DFT results

[HSE06] tetragonal Au2SrF12 [P-4m2, tetragonal]: ion-clamped dielectric constant = 2.37, refractive index (RI) = 1.54, double refraction = 0.016, sub-bandgap reflectance = 0.045, clamped-ion polarisability = 18.0 Å³ per formula unit
[HSE06] cubic Ta6Ca4O19 [I23, cubic]: ion-clamped dielectric constant = 3.82, refractive index (RI) = 1.95, double refraction = 0.000, sub-bandgap reflectance = 0.104, clamped-ion polarisability = 45.9 Å³ per formula unit
[HSE06] cobaltite (CoAsS): ion-clamped dielectric constant = 14.6, refractive index (RI) = 3.83, double refraction = 0.077, sub-bandgap reflectance = 0.343, clamped-ion polarisability = 8.42 Å³ per formula unit
[r2SCAN] orthorhombic Ir2NbScSb2 [Pmn21, orthorhombic]: ion-clamped dielectric constant = 15.9, ionic part of the relative permittivity = 6.98, refractive index (RI) = 3.99, double refraction = 0.019, sub-bandgap reflectance = 0.359, clamped-ion polarisability = 24.3 Å³ per formula unit
[r2SCAN] triclinic CaCO3 [P-1, triclinic]: ion-clamped dielectric constant = 2.68, ionic part of the relative permittivity = 5.06, refractive index (RI) = 1.64, double refraction = 0.192, sub-bandgap reflectance = 0.058, clamped-ion polarisability = 5.14 Å³ per formula unit [experiment: CaCO3 (R-3c): electronic permittivity 2.63 (in the basal plane, infrared reflectance); CaCO3 (calcite): refractive index 1.658 (at 589 nm, one index of a birefringent crystal); CaCO3 (calcite, R-3c): size of the birefringence 0.17 (visible)]
[r2SCAN] ScInTeO6 [P-31c]: ion-clamped dielectric constant = 4.12, ionic part of the relative permittivity = 8.91, refractive index (RI) = 2.03, double refraction = 0.141, sub-bandgap reflectance = 0.115, clamped-ion polarisability = 13.2 Å³ per formula unit
[r2SCAN] Bi2ZnB2O7 [Pba2]: ion-clamped dielectric constant = 4.27, ionic part of the relative permittivity = 15.5, refractive index (RI) = 2.07, double refraction = 0.069, sub-bandgap reflectance = 0.121, clamped-ion polarisability = 18.2 Å³ per formula unit
[r2SCAN and r2SCAN+rVV10] orthorhombic HgAg2SI2 [Cmc21, orthorhombic]: ion-clamped dielectric constant = 5.51, ionic part of the relative permittivity = 3.38, refractive index (RI) = 2.35, double refraction = 0.157, sub-bandgap reflectance = 0.162, clamped-ion polarisability = 26.3 Å³ per formula unit
[HSE06] SnI2O6F2 [P21]: ion-clamped dielectric constant = 3.35, refractive index (RI) = 1.83, double refraction = 0.254, sub-bandgap reflectance = 0.086, clamped-ion polarisability = 16.7 Å³ per formula unit
[HSE06] CuAu-ordered GaAlAs2 [P-4m2]: ion-clamped dielectric constant = 9.40, refractive index (RI) = 3.07, double refraction = 0.004, sub-bandgap reflectance = 0.258, clamped-ion polarisability = 16.1 Å³ per formula unit
[r2SCAN+U and HSE06] InCr(BF4)F2 [P1]: ion-clamped dielectric constant = 2.42, ionic part of the relative permittivity = 3.17, refractive index (RI) = 1.55, double refraction = 0.161, sub-bandgap reflectance = 0.047, clamped-ion polarisability = 11.3 Å³ per formula unit
[r2SCAN] triclinic LiCsN2H4S2O6 [P-1, triclinic]: ion-clamped dielectric constant = 2.31, ionic part of the relative permittivity = 2.73, refractive index (RI) = 1.52, double refraction = 0.011, sub-bandgap reflectance = 0.043, clamped-ion polarisability = 14.8 Å³ per formula unit
[HSE06] rhombohedral La4Ca3O9 [R3, rhombohedral]: ion-clamped dielectric constant = 3.58, refractive index (RI) = 1.89, double refraction = 0.016, sub-bandgap reflectance = 0.095, clamped-ion polarisability = 30.8 Å³ per formula unit
[r2SCAN and r2SCAN+rVV10] orthorhombic Cs2SiP2 [Ibam, orthorhombic]: ion-clamped dielectric constant = 5.20, ionic part of the relative permittivity = 3.93, refractive index (RI) = 2.28, double refraction = 0.443, sub-bandgap reflectance = 0.152, clamped-ion polarisability = 22.5 Å³ per formula unit
[r2SCAN] trigonal GaGeO3 [P-31m, trigonal]: ion-clamped dielectric constant = 3.71, ionic part of the relative permittivity = 5.40, refractive index (RI) = 1.93, double refraction = 0.077, sub-bandgap reflectance = 0.100, clamped-ion polarisability = 7.04 Å³ per formula unit
[r2SCAN and r2SCAN+rVV10] orthorhombic SnCa2Te3 [Immm, orthorhombic]: ion-clamped dielectric constant = 10.9, ionic part of the relative permittivity = 36.1, refractive index (RI) = 3.30, double refraction = 0.963, sub-bandgap reflectance = 0.286, clamped-ion polarisability = 35.4 Å³ per formula unit
[r2SCAN] cubic AlPtTa [F-43m, cubic]: ion-clamped dielectric constant = 19.6, ionic part of the relative permittivity = 6.24, refractive index (RI) = 4.43, double refraction = 0.000, sub-bandgap reflectance = 0.399, clamped-ion polarisability = 11.3 Å³ per formula unit
[HSE06] HfTi2S6 [P-31m]: ion-clamped dielectric constant = 9.74, refractive index (RI) = 3.12, double refraction = 1.041, sub-bandgap reflectance = 0.265, clamped-ion polarisability = 32.5 Å³ per formula unit
[HSE06] rhombohedral RhBa4O6 [R-3c, rhombohedral]: ion-clamped dielectric constant = 4.55, refractive index (RI) = 2.13, double refraction = 0.053, sub-bandgap reflectance = 0.131, clamped-ion polarisability = 24.7 Å³ per formula unit
[HSE06] orthorhombic ErCu3O8Se2Cl [Pmmn, orthorhombic]: ion-clamped dielectric constant = 3.74, refractive index (RI) = 1.93, double refraction = 0.073, sub-bandgap reflectance = 0.101, clamped-ion polarisability = 23.4 Å³ per formula unit
[HSE06] tetragonal Ti2Y2O5Se2 [I4/mmm, tetragonal]: ion-clamped dielectric constant = 6.22, refractive index (RI) = 2.49, double refraction = 0.080, sub-bandgap reflectance = 0.183, clamped-ion polarisability = 26.4 Å³ per formula unit
[r2SCAN+U and HSE06] orthorhombic V2O3F [Cmcm, orthorhombic]: ion-clamped dielectric constant = 5.03, ionic part of the relative permittivity = 7.08, refractive index (RI) = 2.24, double refraction = 0.132, sub-bandgap reflectance = 0.147, clamped-ion polarisability = 8.88 Å³ per formula unit
[r2SCAN and r2SCAN+rVV10] orthorhombic AlBa3As3 [Cmce, orthorhombic]: ion-clamped dielectric constant = 8.29, ionic part of the relative permittivity = 10.7, refractive index (RI) = 2.88, double refraction = 0.142, sub-bandgap reflectance = 0.235, clamped-ion polarisability = 38.4 Å³ per formula unit
[r2SCAN+U and HSE06] BaMnSnF6 [P3]: ion-clamped dielectric constant = 2.68, ionic part of the relative permittivity = 19.4, refractive index (RI) = 1.64, double refraction = 0.061, sub-bandgap reflectance = 0.058, clamped-ion polarisability = 12.0 Å³ per formula unit